{"formula": "LaZn11", "sg": "I41/amd, tetragonal", "xc": "DFT (r2SCAN)", "remark": "metallic, and in good metals electrons carry most of the heat", "K/μ": 1.60, "longitudinal elastic wave velocity (vl) [km s⁻¹]": 4.73, "transverse wave speed cT [km s⁻¹]": 2.76, "mean sound velocity vm [km s⁻¹]": 3.06, "Debye temperature TD [K]": 363, "κph,min [W/(m K)]": 0.91, "experimental value": "Debye temperature = 353 K (single crystal, calorimetric, relaxation calorimetry)"}
{"formula": "BaAl2Se4", "sg": "P4/nbm, tetragonal", "xc": "r²SCAN+rVV10", "K/μ": 1.70, "longitudinal elastic wave velocity (vl) [km s⁻¹]": 3.75, "transverse wave speed cT [km s⁻¹]": 2.15, "mean sound velocity vm [km s⁻¹]": 2.39, "Debye temperature TD [K]": 233, "κph,min [W/(m K)]": 0.48}
{"formula": "Mn2AlCr3Se8", "sg": "R-3m", "xc": "DFT (r2SCAN)", "K/μ": 2.43, "longitudinal elastic wave velocity (vl) [km s⁻¹]": 4.77, "transverse wave speed cT [km s⁻¹]": 2.46, "mean sound velocity vm [km s⁻¹]": 2.75, "Debye temperature TD [K]": 294, "κph,min [W/(m K)]": 0.69}
{"formula": "MgCr4S8", "sg": "R3m, rhombohedral", "xc": "DFT (r2SCAN)", "remark": "metallic, and in good metals electrons carry most of the heat", "K/μ": 1.78, "longitudinal elastic wave velocity (vl) [km s⁻¹]": 5.58, "transverse wave speed cT [km s⁻¹]": 3.16, "mean sound velocity vm [km s⁻¹]": 3.51, "Debye temperature TD [K]": 397, "κph,min [W/(m K)]": 0.95}
{"formula": "Ti2Ni9Pt", "sg": "P4/mmm, tetragonal", "xc": "DFT (r2SCAN)", "remark": "metallic, and in good metals electrons carry most of the heat", "K/μ": 2.38, "longitudinal elastic wave velocity (vl) [km s⁻¹]": 5.86, "transverse wave speed cT [km s⁻¹]": 3.04, "mean sound velocity vm [km s⁻¹]": 3.40, "Debye temperature TD [K]": 448, "κph,min [W/(m K)]": 1.3}
{"formula": "Sr2ScPd4Ga3", "sg": "P-4m2, tetragonal", "xc": "DFT (r2SCAN)", "remark": "metallic, and in good metals electrons carry most of the heat", "K/μ": 3.80, "longitudinal elastic wave velocity (vl) [km s⁻¹]": 3.95, "transverse wave speed cT [km s⁻¹]": 1.74, "mean sound velocity vm [km s⁻¹]": 1.97, "Debye temperature TD [K]": 214, "κph,min [W/(m K)]": 0.55}
{"formula": "C7H6Cl2N2S", "sg": "P-1, triclinic", "xc": "r²SCAN+rVV10", "K/μ": 1.90, "longitudinal elastic wave velocity (vl) [km s⁻¹]": 3.68, "transverse wave speed cT [km s⁻¹]": 2.04, "mean sound velocity vm [km s⁻¹]": 2.28, "Debye temperature TD [K]": 297, "κph,min [W/(m K)]": 0.83}
{"formula": "Rb3AuTe2", "sg": "R-3c, rhombohedral", "xc": "r²SCAN+rVV10", "K/μ": 3.58, "longitudinal elastic wave velocity (vl) [km s⁻¹]": 2.17, "transverse wave speed cT [km s⁻¹]": 0.98, "mean sound velocity vm [km s⁻¹]": 1.10, "Debye temperature TD [K]": 92, "κph,min [W/(m K)]": 0.18}
{"formula": "HfCuAuZn", "sg": "F-43m, cubic", "xc": "DFT (r2SCAN)", "remark": "metallic, and in good metals electrons carry most of the heat", "K/μ": 5.66, "longitudinal elastic wave velocity (vl) [km s⁻¹]": 3.76, "transverse wave speed cT [km s⁻¹]": 1.42, "mean sound velocity vm [km s⁻¹]": 1.61, "Debye temperature TD [K]": 191, "κph,min [W/(m K)]": 0.58}
{"formula": "Ba3TaN3Cl2", "sg": "P63cm", "xc": "DFT (r2SCAN)", "K/μ": 1.96, "longitudinal elastic wave velocity (vl) [km s⁻¹]": 4.19, "transverse wave speed cT [km s⁻¹]": 2.31, "mean sound velocity vm [km s⁻¹]": 2.57, "Debye temperature TD [K]": 268, "κph,min [W/(m K)]": 0.60}
{"formula": "Mn5Cr4O12", "sg": "P-1, triclinic", "xc": "r²SCAN+U", "K/μ": 2.98, "longitudinal elastic wave velocity (vl) [km s⁻¹]": 7.24, "transverse wave speed cT [km s⁻¹]": 3.49, "mean sound velocity vm [km s⁻¹]": 3.92, "Debye temperature TD [K]": 527, "κph,min [W/(m K)]": 1.6}
{"formula": "CaReO4Cl·2H2O", "sg": "Cmcm, orthorhombic", "xc": "DFT (r2SCAN)", "K/μ": 2.05, "longitudinal elastic wave velocity (vl) [km s⁻¹]": 4.19, "transverse wave speed cT [km s⁻¹]": 2.28, "mean sound velocity vm [km s⁻¹]": 2.54, "Debye temperature TD [K]": 323, "κph,min [W/(m K)]": 0.89}
{"formula": "K4MgW3O12", "sg": "P-1, triclinic", "xc": "DFT (r2SCAN)", "K/μ": 1.96, "longitudinal elastic wave velocity (vl) [km s⁻¹]": 3.24, "transverse wave speed cT [km s⁻¹]": 1.79, "mean sound velocity vm [km s⁻¹]": 1.99, "Debye temperature TD [K]": 228, "κph,min [W/(m K)]": 0.56}
{"formula": "Y4MgSe7", "sg": "Cm, monoclinic", "xc": "r²SCAN+rVV10", "K/μ": 2.04, "longitudinal elastic wave velocity (vl) [km s⁻¹]": 4.64, "transverse wave speed cT [km s⁻¹]": 2.53, "mean sound velocity vm [km s⁻¹]": 2.82, "Debye temperature TD [K]": 287, "κph,min [W/(m K)]": 0.63}
{"formula": "ZnAl4S7", "sg": "Pmn21, orthorhombic", "xc": "r²SCAN+rVV10", "K/μ": 1.52, "longitudinal elastic wave velocity (vl) [km s⁻¹]": 4.88, "transverse wave speed cT [km s⁻¹]": 2.89, "mean sound velocity vm [km s⁻¹]": 3.20, "Debye temperature TD [K]": 330, "κph,min [W/(m K)]": 0.71}
{"formula": "NiPd3Cu4", "sg": "P4/mmm, tetragonal", "xc": "DFT (r2SCAN)", "remark": "metallic, and in good metals electrons carry most of the heat", "K/μ": 3.27, "longitudinal elastic wave velocity (vl) [km s⁻¹]": 4.89, "transverse wave speed cT [km s⁻¹]": 2.28, "mean sound velocity vm [km s⁻¹]": 2.57, "Debye temperature TD [K]": 328, "κph,min [W/(m K)]": 0.97}
{"formula": "VNi6Pt2", "sg": "C2/m, monoclinic", "xc": "DFT (r2SCAN)", "remark": "metallic, and in good metals electrons carry most of the heat", "K/μ": 2.26, "longitudinal elastic wave velocity (vl) [km s⁻¹]": 5.41, "transverse wave speed cT [km s⁻¹]": 2.86, "mean sound velocity vm [km s⁻¹]": 3.19, "Debye temperature TD [K]": 417, "κph,min [W/(m K)]": 1.2}
{"formula": "Ba2La2CoTe2O12", "sg": "R-3", "xc": "r²SCAN+U", "K/μ": 2.02, "longitudinal elastic wave velocity (vl) [km s⁻¹]": 5.16, "transverse wave speed cT [km s⁻¹]": 2.81, "mean sound velocity vm [km s⁻¹]": 3.14, "Debye temperature TD [K]": 390, "κph,min [W/(m K)]": 1.0}
{"formula": "Pt6InAl", "sg": "P4/mmm, tetragonal", "xc": "DFT (r2SCAN)", "remark": "metallic, and in good metals electrons carry most of the heat", "K/μ": 3.06, "longitudinal elastic wave velocity (vl) [km s⁻¹]": 4.34, "transverse wave speed cT [km s⁻¹]": 2.07, "mean sound velocity vm [km s⁻¹]": 2.33, "Debye temperature TD [K]": 278, "κph,min [W/(m K)]": 0.76}
{"formula": "Sr2Cu2AsP", "sg": "P-6m2, hexagonal", "xc": "DFT (r2SCAN)", "K/μ": 1.41, "longitudinal elastic wave velocity (vl) [km s⁻¹]": 5.02, "transverse wave speed cT [km s⁻¹]": 3.03, "mean sound velocity vm [km s⁻¹]": 3.35, "Debye temperature TD [K]": 359, "κph,min [W/(m K)]": 0.80}
{"formula": "CoSc7Br12", "sg": "R-3, rhombohedral", "xc": "r²SCAN+rVV10", "K/μ": 1.45, "longitudinal elastic wave velocity (vl) [km s⁻¹]": 3.65, "transverse wave speed cT [km s⁻¹]": 2.19, "mean sound velocity vm [km s⁻¹]": 2.42, "Debye temperature TD [K]": 243, "κph,min [W/(m K)]": 0.51}
{"formula": "Ca6IrTe2", "sg": "P-62m, hexagonal", "xc": "r²SCAN+rVV10", "remark": "metallic, and in good metals electrons carry most of the heat", "K/μ": 1.62, "longitudinal elastic wave velocity (vl) [km s⁻¹]": 4.05, "transverse wave speed cT [km s⁻¹]": 2.36, "mean sound velocity vm [km s⁻¹]": 2.61, "Debye temperature TD [K]": 252, "κph,min [W/(m K)]": 0.51}
{"formula": "sibirskite (CaBO2(OH))", "xc": "DFT (r2SCAN)", "K/μ": 2.22, "longitudinal elastic wave velocity (vl) [km s⁻¹]": 6.92, "transverse wave speed cT [km s⁻¹]": 3.67, "mean sound velocity vm [km s⁻¹]": 4.11, "Debye temperature TD [K]": 557, "κph,min [W/(m K)]": 1.6}
{"formula": "C13H18N2O4", "sg": "Cc, monoclinic", "xc": "r²SCAN+rVV10", "K/μ": 2.88, "longitudinal elastic wave velocity (vl) [km s⁻¹]": 3.67, "transverse wave speed cT [km s⁻¹]": 1.79, "mean sound velocity vm [km s⁻¹]": 2.01, "Debye temperature TD [K]": 290, "κph,min [W/(m K)]": 0.95}
{"formula": "Sr5Ta4O15", "sg": "P-3m1, trigonal", "xc": "DFT (r2SCAN)", "K/μ": 2.17, "longitudinal elastic wave velocity (vl) [km s⁻¹]": 5.51, "transverse wave speed cT [km s⁻¹]": 2.94, "mean sound velocity vm [km s⁻¹]": 3.29, "Debye temperature TD [K]": 413, "κph,min [W/(m K)]": 1.1}
{"formula": "CaLaMnNbO6", "sg": "Pc", "xc": "r²SCAN+U", "K/μ": 2.29, "longitudinal elastic wave velocity (vl) [km s⁻¹]": 6.58, "transverse wave speed cT [km s⁻¹]": 3.46, "mean sound velocity vm [km s⁻¹]": 3.86, "Debye temperature TD [K]": 492, "κph,min [W/(m K)]": 1.4}
{"formula": "CdBeTe2", "sg": "Pmc21, orthorhombic", "xc": "r²SCAN+rVV10", "K/μ": 2.20, "longitudinal elastic wave velocity (vl) [km s⁻¹]": 3.79, "transverse wave speed cT [km s⁻¹]": 2.02, "mean sound velocity vm [km s⁻¹]": 2.25, "Debye temperature TD [K]": 221, "κph,min [W/(m K)]": 0.47}
{"formula": "PdCu4Si", "sg": "C2/m, monoclinic", "xc": "DFT (r2SCAN)", "remark": "metallic, and in good metals electrons carry most of the heat", "K/μ": 4.03, "longitudinal elastic wave velocity (vl) [km s⁻¹]": 5.04, "transverse wave speed cT [km s⁻¹]": 2.18, "mean sound velocity vm [km s⁻¹]": 2.46, "Debye temperature TD [K]": 318, "κph,min [W/(m K)]": 0.99}
{"formula": "HfTi3Rh2", "sg": "P4mm, tetragonal", "xc": "DFT (r2SCAN)", "remark": "metallic, and in good metals electrons carry most of the heat", "K/μ": 2.07, "longitudinal elastic wave velocity (vl) [km s⁻¹]": 5.50, "transverse wave speed cT [km s⁻¹]": 2.98, "mean sound velocity vm [km s⁻¹]": 3.32, "Debye temperature TD [K]": 392, "κph,min [W/(m K)]": 1.0}
{"formula": "NiAs-type zirconium monotelluride", "sg": "P63/mmc, hexagonal", "xc": "DFT (r2SCAN)", "remark": "metallic, and in good metals electrons carry most of the heat", "K/μ": 1.75, "longitudinal elastic wave velocity (vl) [km s⁻¹]": 4.82, "transverse wave speed cT [km s⁻¹]": 2.75, "mean sound velocity vm [km s⁻¹]": 3.05, "Debye temperature TD [K]": 314, "κph,min [W/(m K)]": 0.69}
{"formula": "La4Ag2S", "sg": "C2/m", "xc": "DFT (r2SCAN)", "remark": "metallic, and in good metals electrons carry most of the heat", "K/μ": 2.81, "longitudinal elastic wave velocity (vl) [km s⁻¹]": 3.41, "transverse wave speed cT [km s⁻¹]": 1.68, "mean sound velocity vm [km s⁻¹]": 1.88, "Debye temperature TD [K]": 180, "κph,min [W/(m K)]": 0.39}
{"formula": "stenonite (Sr2Al(CO3)F5)", "xc": "DFT (r2SCAN)", "K/μ": 2.14, "longitudinal elastic wave velocity (vl) [km s⁻¹]": 5.32, "transverse wave speed cT [km s⁻¹]": 2.86, "mean sound velocity vm [km s⁻¹]": 3.19, "Debye temperature TD [K]": 406, "κph,min [W/(m K)]": 1.1}